First-principles data

Within r²SCAN, B2O6SrTe (space group R-3, rhombohedral) is found to have a C11 of 202 GPa, a C12 of 84.3 GPa, a C13 of 78.2 GPa, a C33 of 114 GPa, a C44 of 39.0 GPa and a C14 of 19.5 GPa.

Within r2SCAN+D3(BJ), Mo3S2Se4Te2Ti (space group P3m1, trigonal) is found to have an enthalpy of formation of -0.74 eV/atom.

N4ScZr4 (space group I4/m, tetragonal) was studied in r²SCAN, where its shear modulus G equals 128 GPa, its Young's modulus of elasticity equals 318 GPa, its negative ratio of transverse to axial strain equals 0.24, its ρ equals 6.41 g/cm³, its hydrostatic bulk modulus equals 204 GPa and its A^U equals 0.06.

Within MACE-MPA-0 (machine-learned potential), FeSn4 (space group P4/mcc, tetragonal) is found to have an atomic volume of 23.5 Å³ per atom.

Within r²SCAN, HfPd2Sc (space group Fm-3m, cubic) is found to have a real part of the dielectric function at 633 nm of -5.9 and a dielectric loss factor ε″ at 633 nm wavelength of 6.8.

Within r²SCAN, Ge2MgTb2 (space group P4/mbm, tetragonal) is found to have a ratio of absorption cross-section to particle volume for a small sphere suspended in water at wavelengths of 400 to 700 nm of 11 μm²/μm³ and a ratio of absorption cross-section to particle volume for a small sphere suspended in water at wavelengths of 700 to 1350 nm of 4.8 μm²/μm³.

melt-quenched amorphous arsenic-tellurium (39 at.% As and 61 at.% Te) was studied in a learned potential, where its mass density equals 5.463 g/cm³, its number density (ρN) equals 30.730 atoms/nm³ and its average CN equals 2.589.

Ti2MnNiPd2Al2 (space group P-4m2) was studied in r²SCAN, where its CIE 1976 lightness equals 77, its CIELAB a* equals 0.00, its colour coordinate b* equals -1 and its CIELAB chroma equals 1.

Within r²SCAN, LaMg2Sn2Zn2 (space group R-3m, rhombohedral) is found to have a DOS(EF) (with SOC) of 0.26 per eV per atom.

I2Pb3S2 (space group C2/m, monoclinic) was studied in HSE06, where its enthalpy of formation equals -0.67 eV/atom.

Hf2LuMgN4(110) surface (space group Imma, orthorhombic) was studied in r²SCAN, where its workfunction equals 1.83 eV.

Within AM05, sphalerite zinc telluride is found to have a shear modulus (isotropic average) of 24.7 GPa, a Young's modulus (isotropic average) of 63.1 GPa, an isotropic Poisson ratio ν of 0.277, a single-crystal elastic constant C11 of 68.7 GPa, a single-crystal elastic constant C12 of 36.4 GPa and a single-crystal elastic constant C13 of 36.4 GPa. Measurements on it find a shear modulus of 23.5 GPa, a Young's modulus of 61.3 GPa (bulk sample, nanoindentation), a Poisson's ratio of 0.3 (isotropic average of measured elastic constants), a C11 of 71.3 GPa (300 K) and a C12 of 40.78 GPa (cubic, single crystal, 298 K, constant E).

barium zinc tantalate (space group P-3m1, trigonal) was studied in r2SCANh, where its calculated energy gap equals 4.84 eV.

Within MACE-MPA-0+D3(BJ) (machine-learned potential), BeCuGaTe3 (space group Cc, monoclinic) is found to have an enthalpy of formation of -0.23 eV/atom.

Within r²SCAN, Ac2O7Pu2 (space group Fd-3m, cubic) is found to have an energy above the ground-state hull of 0.0 meV/atom, an atomization energy per atom of 6.64 eV/atom, a ρ of 9.58 g/cm³ and a ΔHf (incl. SOC) of -3.631 eV/atom.

Within SCAN+rVV10, ClH2HgN (space group Pmma, orthorhombic) (-1% uniaxial strain along [010]) is found to have a strain energy of 0.135 meV/atom and a σ_uniaxial (tensile > 0) of -0.197 GPa.

Within HSE06, Mg on Ga's site next to a vacancy of Ga in zinc-blende GaP (space group F-43m) (remark: Mg_Ga–v_Ga can rearrange into a lower defect) is found to have a M_tot (q = -2) of 0 Bohr magnetons, a M_tot (q = -3) of 1 Bohr magnetons and a M_tot (q = -4) of 0 Bohr magnetons.

Within HSE06, the (010) surface of C7H7MnN7O (space group Cc) (ending in N over H, N (out of CN), H (out of CH2), HN (out of CHN), C (out of CHN), CH (out of CH2), C (out of CN), 2 H, C and N, from the bulk band edges) is found to have a surface IP of 6.09 eV.

Ga4Sb2SeSn (space group I-42m, tetragonal) (at 600 K) was studied in r2SCAN+rVV10, where its heat-carrier mean free path (median) equals 67 nm, its κ-weighted median phonon speed equals 2.1 km/s and its median relaxation time τ of the heat carriers equals 33 ps.

Ag2Er3Ga9 (space group Immm, orthorhombic) was studied in r²SCAN, where its atomic volume equals 18.5 Å³ per atom.

Within r2SCAN+rVV10, Cs2TiSe3 (space group C2/m) is found to have an energy above the ground-state hull of 24 meV/atom, an atomization energy per atom of 3.92 eV/atom and a ρ of 4.03 g/cm³.

Within r2SCAN+rVV10, CuH4NSe4W (space group P1, triclinic) is found to have an energy above the ground-state hull of 0.0 meV/atom, an atomization energy per atom of 3.79 eV/atom, a ρ of 5.07 g/cm³ and a ΔHf (incl. SOC) of -0.379 eV/atom.

Br3Hf2ISe4 (space group P1, triclinic) was studied in MACE-MPA-0+D3(BJ) (machine-learned potential), where its incompressibility equals 27 GPa.

Within r2SCAN+rVV10, ErP2Se6Tl (space group P21, monoclinic) (at 600 K) is found to have a κph ∥ a of 0.48 W/m·K, a lattice thermal conductivity along [010] of 0.47 W/m·K and a LTC along the c-axis of 0.29 W/m·K.

Ba2IrSr (space group Immm, orthorhombic) was studied in r2SCAN+rVV10, where its average Bader volume of Ba equals 42.4 Å^3, its average Bader volume of Sr equals 47.2 Å^3 and its average Bader volume of Ir equals 49.0 Å^3.

Within HSE06, K2PSbSn2 (space group P3m1, trigonal) (on the lattice of Rb2Sn2PSb) is found to have a mean nearest-neighbor separation of 3.025 Å and an average K-site bond length (first coordination sphere) of 3.877 Å.

FLaTe (space group P4/nmm, tetragonal) was studied in r²SCAN, where its ρ equals 6.684 g/cm³, its mean nearest-neighbor separation equals 2.843 Å, its length of lattice vector a equals 4.324 Å, its cell length c equals 7.587 Å and its min. NN distance for La equals 2.626 Å.

Within r²SCAN, CuGa2MgSc4 (space group R-3m, rhombohedral) (remark: metallic, and in good metals electrons carry most of the heat) is found to have a Pugh ratio (K/G) of 1.67, a longitudinal sound velocity of 5.67 km/s, a shear-wave speed cs of 3.27 km/s, an average sound velocity of 3.63 km/s, a characteristic Debye temperature Θ of 405 K and a minimum lattice thermal conductivity of 0.95 W/m·K.

Within r2SCAN+U, cobalt rhodite (space group P21/m, monoclinic) is found to have a max. atomic moment of 2.49 Bohr magnetons, a spontaneous magnetization of 0.00 T and a ferromagnetic stabilization energy relative to the lowest competing magnetic order of -7 meV per magnetic atom. When CoRh2O4 (cubic spinel, Fd-3m) is measured, the ordered moment is 3.11 μB (for Co, 4 K, neutron powder diffraction).

MnRu3Si4Y2 (space group C222, orthorhombic) was studied in r²SCAN, where its enthalpy of formation equals -0.89 eV/atom.

Within r²SCAN, SrAuInGa2 (space group Imm2) is found to have an intensity reflection coefficient at 450 nm of 54 %, an intensity reflection coefficient at 550 nm of 59 %, an intensity reflection coefficient at 633 nm of 60 % and an intensity reflection coefficient at 650 nm of 60 %.

Within r²SCAN, a S interstitial defect (S_i) in magnesium silicide (space group Pnma, orthorhombic) is found to have a change in cell volume induced by one extra sulfur atom of 20.8 Å^3 and a change in total magnetic moment of the cell on adding one S atom of 0.00 Bohr magnetons.